Calculated properties

| crystal | space group | system | functional | remark | result |
|---|---|---|---|---|---|
| SnZnMgO₄ | Imma, no. 74 | - | a hybrid's calculation of manganese's light (HSE06 ΔSCF on r2SCAN+U's structure, scaled to measurement) | - | energy of Mn²⁺'s emission 2.463 eV |
| Pt₄Pd₇Ni | P-3m1, no. 164 | - | r²SCAN | metallic, and in good metals electrons carry most of the heat | bulk over shear modulus 3.34; longitudinal sound speed 4.45 km/s; transverse sound speed 2.06 km/s; mean sound speed 2.32 km/s; Debye temperature 281 K; minimum lattice thermal conductivity 0.79 W/(m K) |
| InCd₂CuS₄ | I-42m, no. 121 | negative charge carriers (e⁻) | HSE06 + SOC | - | highest power factor over relaxation time (300 K) 1.6 ×10¹⁰ W/(m K² s); highest power factor over relaxation time (600 K) 4.3 ×10¹⁰ W/(m K² s); highest power factor over relaxation time (900 K) 7.7 ×10¹⁰ W/(m K² s) |
| (100)-oriented Fe₁₁B₃ surface | Fm-3m, no. 225 | - | r²SCAN | - | surface energy 2.56 J/m2 |
| GaInMg | F-43m, no. 216 | - | r²SCAN | - | states at the Fermi level per eV per atom of its element (In 5s) 0.089; states at the Fermi level per eV per atom of its element (In 5p) 0.13; states at the Fermi level per eV per atom of its element (Ga 4s) 0.028; states at the Fermi level per eV per atom of its element (Ga 4p) 0.21 |
| ZnAgF₄ | P2₁/c, no. 14 | - | HSE | - | sizes of the largest moments within atomic spheres (Ag) 0.62 μB |
| Al₃AgY₂ | Fmmm, no. 69 | - | r²SCAN | - | states at the Fermi level per eV per atom of its element (Y 4d) 1.05; states at the Fermi level per eV per atom of its element (Ag 4d) 0.098; states at the Fermi level per eV per atom of its element (Al 3p) 0.32 |
| AlCu₅Pt₄ | P-1, no. 2 | - | r²SCAN | - | bulk modulus 203 GPa |
| Ti₂Na₅F₁₃ | C2/m, no. 12 | - | HSE | - | theoretical least direct gap 6.28 eV; theoretical band gap with spin-orbit coupling 6.23 eV |
| Sr₂Ge₃O₈ | C2/m, no. 12 | carbon substituting for oxygen, 4i position, fractional coordinates 0.09, 0, 0.4 | r2SCAN with HSE06 band edges | - | zero phonon line (hole capture at charge +2) 2.34 eV; relaxation energy (hole capture at charge +2) 2.32 eV |
| La3Sc2Ga3O12 | Ia-3d | - | r²SCAN | - | bulk over shear modulus 2.04; longitudinal sound speed 6.66 km/s; transverse sound speed 3.63 km/s; mean sound speed 4.05 km/s; Debye temperature 509 K; minimum lattice thermal conductivity 1.4 W/(m K) |
| P6422 TaSi2(0001) on R-3 ZnSnF6(01-12) | - | - | r2SCAN+rVV10 | this method failed a lab check: work of separation | work of separation 1.19 J/m² |